Computed values

compound & symmetry & system & theory & remark & net magnetization [μB/atom] & experiment \\
\hline
B3In2O9Y & P-3c1 & - & DFT-HSE06 & - & 0.00 & - \\
NiPt & R-3m & -0.5% biaxial strain in the (11-20) plane & DFT-r2SCAN & - & 0.56 & unstrained Ni0.5Pt0.5 (alloy, Fm-3m): saturation moment per atom = 0.22 μB (average moment per atom) \\
In32O47Se & C2 & - & r2SCANh & - & 0.00 & - \\
tetragonal AlPt3 & P4/mbm & - & DFT-r2SCAN & - & 0.00 & - \\
WTeO6 & R-3 & - & DFT-r2SCAN & - & 0.00 & - \\
HNaO4SiZn & P2_12_12_1 & - & DFT-r2SCAN & - & 0.00 & - \\
InO5TiY & Pbam & - & DFT-r2SCAN & - & 0.00 & - \\
Cu2Fe3 & R-3m & - & HISS & not the ground state & 1.74 & - \\
CoIrMgZr & P4/nmm & - & DFT-PBEsol & - & 0.09 & - \\
Pt6Rh2W & P4_2/mnm & - & DFT-r2SCAN & - & 0.00 & - \\
CaO4Os & Cmcm & - & DFT-r2SCAN & - & 0.00 & - \\
BaCa2Ge3O9 & P-1 & - & DFT-r2SCAN & - & 0.00 & - \\